Calculated properties

Task: estimate the PBEsol+U result for BaSrCoF6 (P-31c).
Answer: frequency of the most intense IR-active phonon 292 cm^-1, integrated molar absorption coefficient of the strongest IR band 758 km/mol, sum of infrared (IR) band intensities 2030 km/mol and highest longitudinal-optic (LO) polar mode frequency 426 cm^-1

Task: estimate the r2SCAN+rVV10 shifted to the HSE06 gap result for monoclinic TlPuBr4 (C2/m).
Answer: zero-frequency electronic refractive index 1.89, optical dielectric constant 3.59, n(589 nm) 1.94, optical anisotropy Δn in the long-wavelength limit 0.092, optical anisotropy Δn (589 nm) 0.100 and Abbe number V_d 28

Task: estimate the Boltzmann equation in r2SCAN+U result for rhombohedral Mg4MnO5 (R-3m) (temperature: 300, grain: 20).
Answer: average phonon linewidth-to-frequency ratio at 300 K from the Boltzmann transport equation with r2SCAN+U 1.22 % and relative contribution of phonon coherences to the lattice thermal conductivity at 300 K (BTE, r2SCAN+U) 3.44 %

Task: estimate the r²SCAN result for orthorhombic Ba3Ga2Si3 (Cmcm).
Answer: mean interband ε″ (800–2500 nm) 16

Task: estimate the r²SCAN result for KCuPO4·H2O (P21/c).
Answer: electron effective mass 13.00 m_0

Task: estimate the r²SCAN result for monoclinic YCuGa (C2/m).
Answer: ratio of absorption cross-section to particle volume for a small sphere suspended in water at wavelengths of 400 to 700 nm 22 μm²/μm³ and ratio of absorption cross-section to particle volume for a small sphere suspended in water at wavelengths of 700 to 1350 nm 5.9 μm²/μm³

Q: What does r²SCAN give for the (001) surface of KTlHfTiTe4 (P2/m)?
A: The electron work function is 1.62 eV.

Q: What does r2SCAN+rVV10 give for Fm-3m Ag(111) on Pm-3m TiRu(111)?
A: The work of interfacial separation is 2.85 J m-2, the d_min (film–substrate) is 2.58 Å and the contact potential difference is 0.22 eV.

Q: What does r2SCAN+rVV10 give for orthorhombic InSiAs (Imm2)?
A: The mean atomic volume is 25.1 Å³ per atom.

Task: estimate the r²SCAN result for tetragonal V2WSi2 (P4/mbm).
Answer: interband contribution to ε_2 at 3 eV 17 and interband contribution to ε_2 at 5 eV 9.6

Q: What does r2SCAN+rVV10 and r2SCAN give for cubic Hg3Te2Cl2 (I213)?
A: The longitudinal e_max is 0.38 C/m2, the magnitude of the hydrostatic piezoelectric coefficient d_h is 0.0 pC/N, the longitudinal piezoelectric g constant maximised over direction is 117 mV m/N, the max. e31,f (clamped film) is 0.43 C/m2 and the energy-harvesting figure of merit FOM_max is 1.0 GPa.

Q: What does r²SCAN give for Y5Ni2Ge (I4/mcm)?
A: The Ge quadrupolar coupling constant C_Q (absolute value) is 7.27 MHz and the maximum germanium nuclear quadrupole resonance (NQR) frequency is 1.21 MHz.

Task: estimate the r2SCAN+U result for Cs2UI4Cl2 (C2/m).
Answer: magnetization 0.059 T

Q: What does HSE06 give for rhombohedral ordered Sr0.5Ca0.5Cl (R-3m)?
A: The lowest optical-branch frequency at the BZ center (negative for an imaginary mode) is 62.66 cm^-1.

Task: estimate the HSE06 result for a (110) film of Au2Al (about 8 Å thick).
Answer: theoretical VBM–CBM gap 0.00 eV

Task: estimate the MACE-MPA-0 (machine-learned potential) result for tetragonal Y2ScInO (P4/mmm).
Answer: E_f -1.50 eV atom⁻¹

Q: What does r2SCAN+U+rVV10 give for monoclinic TlAgCo2Cl6 (C2/c)?
A: The E_f is -0.95 eV atom⁻¹.

Q: What does r²SCAN give for orthorhombic MoRuRhPt (Pmmm)?
A: The elastic stiffness C11 is 470 GPa, the elastic stiffness C12 is 240 GPa, the elastic stiffness C13 is 214 GPa, the elastic stiffness C22 is 471 GPa, the elastic stiffness C23 is 207 GPa and the elastic stiffness C33 is 484 GPa.

Q: What does PET-OMAD-S (machine-learned potential) give for tetragonal Sc5PdIn4 (P4/mmm)?
A: The elastic constant C44 is 54.18 GPa, the polycrystalline Poisson's ratio ν (Hill average) is 0.300, the polycrystalline longitudinal sound velocity is 4.369 km s⁻¹, the v_t (polycrystal) is 2.337 km s⁻¹ and the θ_D from elastic constants is 282.6 K.

Q: What does r²SCAN give for a (103) slab of tetragonal Ba2Zn3As2O2 (I4/mmm) (outermost layer a half layer of ZnO, subsurface BaZn, from the bulk band edges)?
A: The valence band maximum below the vacuum level is 3.39 eV.

Q: What does r²SCAN give for tetragonal PbCeOS2 (P4/nmm)?
A: The absolute value of the spin moment μ_S at the Ce site (SOC included) is 0.40 μB.

Task: estimate the r²SCAN result for tetragonal AgInTe2 (silver indium telluride) (I-42d).
Answer: lowest optical-branch frequency at the BZ center (negative for an imaginary mode) 29.05 cm^-1, average lattice thermal conductivity at 300 K 2.270 W/m-K, lattice thermal conductivity κ_⊥ (normal to c) at 300 K 2.222 W/m-K, lattice thermal conductivity κ_L along c at 300 K 2.367 W/m-K and orientation-averaged phonon thermal conductivity at 300 K for isotopically pure material 2.276 W/m-K
Measurements on it find a thermal conductivity of 1.55 W/(m K) (chalcopyrite), a thermal conductivity of 0.015 W/(cm K) (chalcopyrite) and a thermal conductivity of 0.8 W/(m K) (chalcopyrite, polycrystal, total thermal conductivity).

Task: estimate the HSE06 result for fluorite cadmium fluoride.
Answer: theoretical minimum vertical gap between the valence and conduction bands 5.79 eV and theoretical SOC-corrected band gap 5.21 eV
As measured, it has a smallest direct gap of 8.7 eV and a band gap of 8.0 eV (approximate).

Task: estimate the a dielectric-dependent hybrid+SOC result for the PbTiO3–AgTaO3 heterointerface, strained to SrTiO3 (001) (remark: this method failed a lab check: barrier for electrons).
Answer: band offset CBM(AgTaO3) − CBM(PbTiO3) 0.308 eV

Task: estimate the a dielectric-dependent hybrid+SOC result for the β-Al1.5In0.25Ga0.25O3–β-Al0.75Ga1.25O3 heterointerface, strained to β-Ga2O3 (001) (remark: this method failed a lab check: barrier for holes).
Answer: band offset VBM(β-Al1.5In0.25Ga0.25O3) − VBM(β-Al0.75Ga1.25O3) -0.256 eV

Task: estimate the r²SCAN result for La4O4Se3 (Amm2).
Answer: refractive index for light polarized along the a axis 3.319, n_b 2.313 and refractive index for polarisation parallel to the c-axis 2.234

Q: What does r²SCAN give for triclinic KC4N3 (potassium tricyanomethanide) (P-1)?
A: The elastic stiffness C44 is 6.6 GPa, the elastic stiffness C55 is 3.3 GPa, the elastic stiffness C66 is 2.7 GPa, the elastic stiffness C14 is -0.2 GPa, the elastic stiffness C15 is -0.9 GPa and the elastic stiffness C16 is 0.4 GPa.

Q: What does r2SCAN with HSE06 band edges give for Ba_K in monoclinic KHfS2F (P21/m) (growth conditions giving the lowest defect formation energy) (remark: further charges may be stable)?
A: The defect formation energy at the valence band maximum (q = +1) is -2.23 eV.

Task: estimate the r2SCAN+rVV10 result for trigonal Cs2PbC14Bi6 (P-3).
Answer: equilibrium crystal shape (ECS) elongation 1, Wulff shape flatness 5.19, percentage of total facet area from the dominant form in the equilibrium morphology 72 %, weighted surface energy of the Wulff shape 0.32 J m-2 and E_f of a 5 nm nanoparticle 0.085 eV atom⁻¹

Q: What does PBEsol give for Lu2C3N6 (C2/m)?
A: The θ_D from elastic constants is 427.7 K.

Task: estimate the r²SCAN result for Ce5PuN6 (C2/m).
Answer: electronic density of states N(E_F) with SO coupling 0.84 per eV per atom

Task: estimate the r2SCAN with HSE06 band edges result for Cr on Ga's site in Ga7BN8 (Cm) (site 4b at 0.34 0.24 0.17).
Answer: (2+/3+) triple donor level above the valence band 0.37 eV, (2+/3+) triple donor level below the conduction band 3.02 eV, (+/2+) double donor level above the valence band 0.80 eV, (+/2+) double donor level below the conduction band 2.59 eV, (0/+) donor level above the valence band 1.89 eV and (0/+) donor level below the conduction band 1.51 eV